Computed values

At the DFT-r2SCAN level, Na4P2O7 (space group P2_12_12_1) shows a modulus of elasticity in shear of 26.5 GPa, a modulus of elasticity in tension of 67.6 GPa, a lateral contraction ratio ν of 0.27, a ρ_calc of 2.63 g cm⁻³, an inverse volume compressibility of 49.5 GPa and a universal anisotropy of 0.66. When Na4P2O7 (P212121) is measured, the density is 2.45 g/cm³. At the r2SCAN+rVV10 level, Fm-3m Al(100) on Pm-3m Fe4N(100) shows an ideal work of separation of 4.09 J/m2, a minimum atom–atom distance between film and substrate of 2.43 Å and a V_CPD of 0.190 eV. According to DFT-r2SCAN, ordered Mg0.75Hg0.25S (space group Pmn2_1) (T = 300 K) has a median mean free path of heat-carrying phonons of 41 nm, a median phonon group velocity (heat-carrying modes) of 2.0 km/s and a median lifetime of heat-carrying phonons of 25 ps. According to r2SCAN+D3(BJ), a sheet of Au2BrI (space group P42cm) (4 layers) has a cleaving energy of 0.33 J/m2. According to DFT-r2SCAN, Ca2Zn7In (space group P-4m2) (remark: metallic, and in good metals electrons carry most of the heat) has a Pugh ratio (K/G) of 2.68, a longitudinal speed of sound of 4.03 km/s, a v_t of 2.01 km/s, an average acoustic velocity of 2.26 km/s, a Debye temperature θ_D of 250 K and a glass limit of κ_lat of 0.62 W/(m·K). At the r2SCAN+U level, CaMnRuO6 (space group P312) shows a vibrational contribution to the free energy at 50 K of 68 meV atom⁻¹, a vibrational contribution to the free energy at 100 K of 66 meV atom⁻¹, a vibrational contribution to the free energy at 200 K of 58 meV atom⁻¹, a vibrational contribution to the free energy at 298 K of 42 meV atom⁻¹, a vibrational contribution to the free energy at 600 K of -41 meV atom⁻¹ and a vibrational contribution to the free energy at 1000 K of -207 meV atom⁻¹. At the DFT-r2SCAN level, CoZn2 (space group Cmcm) shows a V_zz at the Co nucleus of 4.79 ×10²¹ V/m², an EFG asymmetry (Co) of 0.08, a magnitude of the Co quadrupole coupling constant of 48.6 MHz and a highest pure quadrupole resonance frequency of cobalt of 10.4 MHz. At the r2SCAN+rVV10 level, the (001) face of LiCa2I2Cl2F (space group P-1) shows a surface formation energy of 0.07 J/m2. At the a hybrid's calculation of manganese's light (HSE06 ΔSCF on r2SCAN+U's structure, scaled to measurement) level, CaTiTeO6 (space group P312) shows an E_em(Mn²⁺) of 2.43 eV. According to DFT-r2SCAN, SrCa2Pd7B2 (space group R-3m) has a plasma frequency ω_p of 2.92 eV, a v_F,rms of 4.97 ×10⁵ m/s, a ρ_0λ product of 30.8 ×10⁻¹⁶ Ω m², a minimum plasma frequency of 2.45 eV, a maximum Drude plasma frequency of 3.69 eV and a figure of merit ρλ along the optimal transport axis of 20.8 ×10⁻¹⁶ Ω m². At the r2SCAN+rVV10 level, LaAlSe3 (space group C2/m) shows a stiffness coefficient c44 of 32.5 GPa, a stiffness coefficient c55 of 39.5 GPa, a stiffness coefficient c66 of 22.3 GPa, a stiffness coefficient c15 of 13.4 GPa, a stiffness coefficient c25 of 3.4 GPa and a stiffness coefficient c35 of 13.4 GPa. According to r2SCAN+rVV10, Mg2CdTeSe2 (space group P63mc) has a bulk modulus B_0 of 46 GPa. At the r2SCAN+rVV10 level, a film of cubic Cs2GeF6(110) on cubic SrCl2(110) shows an ideal work of separation of 0.297 J/m2, a minimum atom–atom distance between film and substrate of 2.53 Å and an interface dipole (ID) of -0.0719 eV. At the DFT-r2SCAN level, MnZn (space group P4/nmm) shows a plasma frequency ω_p of 5.57 eV, a v_F,rms of 6.60 ×10⁵ m/s, a ρ_0λ product of 10.7 ×10⁻¹⁶ Ω m², a minimum plasma frequency of 5.37 eV, a maximum Drude plasma frequency of 5.66 eV and a figure of merit ρλ along the optimal transport axis of 9.90 ×10⁻¹⁶ Ω m². According to DFT-r2SCAN, Y2CoNi3As4 (space group P-4m2) (remark: metallic, and in good metals electrons carry most of the heat) has a Pugh ratio (K/G) of 2.43, a longitudinal speed of sound of 5.23 km/s, a v_t of 2.70 km/s, an average acoustic velocity of 3.02 km/s, a Debye temperature θ_D of 358 K and a glass limit of κ_lat of 0.94 W/(m·K). According to DFT-r2SCAN, TiVMo4 (space group C2/m) has a magnitude of the V quadrupole coupling constant of 0.581 MHz and a highest pure quadrupole resonance frequency of vanadium of 0.120 MHz. At the DFT-r2SCAN level, Hf3RuGa3 (space group Cmcm) shows a D(E_F) of 0.48 per eV per atom. According to r2SCAN with spin–orbit coupling, In2Se5 (space group Cc) has an intrinsic thermopower along the most conductive direction at 900 K of -718 μV K⁻¹, an intrinsic Seebeck coefficient along the second most conductive axis at 900 K of -277 μV K⁻¹ and an intrinsic Seebeck coefficient along the least conductive principal axis at 900 K of -538 μV K⁻¹. At the DFT-HSE06 level, FeGa2Si (space group P6_3/mmc) (same cell size and shape as FeAl2Si) shows a lowest optical phonon frequency at Γ (imaginary shown as negative) of 103.1 1/cm. At the DFT-r2SCAN level, Ti3PdC2 (space group P6_3/mmc) shows a stiffness coefficient c11 of 350 GPa, a stiffness coefficient c12 of 119 GPa, a stiffness coefficient c13 of 130 GPa, a stiffness coefficient c33 of 319 GPa and a stiffness coefficient c44 of 48.3 GPa. At the r2SCAN+rVV10 level, Na2LiP (space group P6_3/mmc) shows an E_form of -0.58 eV per atom. According to r2SCAN+U and HSE06, SrV4O10 (space group Cm) has a maximum longitudinal piezoelectric coefficient e_33* of 1.98 C/m², an effective d_33 along the optimum direction of 16.5 pC/N, a maximum shear piezoelectric coefficient d of 22.6 pC/N, a magnitude of the hydrostatic piezoelectric coefficient d_h of 4.4 pC/N, a largest longitudinal open-circuit electric field per unit uniaxial stress of 48.3 mV m/N and a max. coupling kt² of 6.6 %. At the r2SCAN+rVV10 level, Al0.92Hf0.08O0.62N0.62 glass (remark: a learned potential made the glass) shows a c_v (harmonic, 500 K) of 0.808 J/(g K) and a c_v (harmonic, 600 K) of 0.851 J/(g K). At the r2SCAN with spin–orbit coupling level, AlCrSbO6 (space group P4_2nm) shows a m_orb(Cr) for M ∥ c of -0.027 μ_B.